Calculated properties

When FeCr$_9$B$_6$ (space group I4/m, #87) is calculated with r²SCAN, the slope of ln(magnetic moment) vs. ln(volume) is 6.20 and the inverse volume compressibility is 238 GPa.
We ran WC on BeO (beryllia) (space group P4$_2$/mnm, #136) (external pressure of 5 GPa) and found that its computed E$_g$ is 7.12 eV. In the lab, BeO (wurtzite, P63mc) at ambient pressure shows a band gap of 10.6 eV.
We ran r²SCAN on BiDy$_2$O$_2$ (space group I4/mmm, #139) and found that its modulus of the oxygen nuclear quadrupole coupling e²Qq/h is 0.631 MHz and its highest ν$_{NQR}$(O) is 0.189 MHz.
We ran r²SCAN on Ir$_2$Ta (space group Cmmm, #65) (-3% axial strain in the [100] direction) and found that its V/N is 15.1 Å³/atom.